Simulation summary

Crystal  Symmetry  System  Method  Volume [Å³ per atom]  expt.
tetragonal Au4CuHf5  #85  -  PBE  19.2  -
cubic KO3Ta  #221  external pressure of 20 GPa  PET-OMat-S (machine-learned potential)  12.0  KO3Ta (Pm-3m) at ambient pressure: volume = 12.69 Å³/atom (298 K, diffraction)
tetragonal ordered BaTe0.5Se0.5  #123  -  PET-OMAD-S (machine-learned potential)  38.8  -
WNb3  P4/mmm  -  r²SCAN  17.4  -
Na2HgF4  Cmmm  -  r²SCAN  15.4  -
rhombohedral LiNb4S8  #160  -  r²SCAN  19.5  -
orthorhombic GeSiW  #43  -  PBEsol  14.1  -
monoclinic Se2Y  #14  -  r²SCAN  23.3  -
cubic BiLi3  -  -  HSEsol  18.2  -
orthorhombic CsTe6Zr2  #71  -  LDA  31.3  -
Cu  Fm-3m  -1.6% biaxial strain in the (001) plane  MACE-MPA-0 (machine-learned potential)  11.9  unstrained Cu (Fm-3m): volume = 11.81 Å³/atom (diffraction)
tetragonal AsSTh  #129  -  r²SCAN  22.6  -
BaMg2Si2  I4/mmm  -  r2SCAN+rVV10  23.6  volume = 23.98 Å³/atom (diffraction)
cubic Cd3Pr  #225  -  r²SCAN  24.2  -
FePdPt  P4/mmm  -  r²SCAN  14.3  -
cubic AsPtSc  #216  -  r²SCAN  19.2  -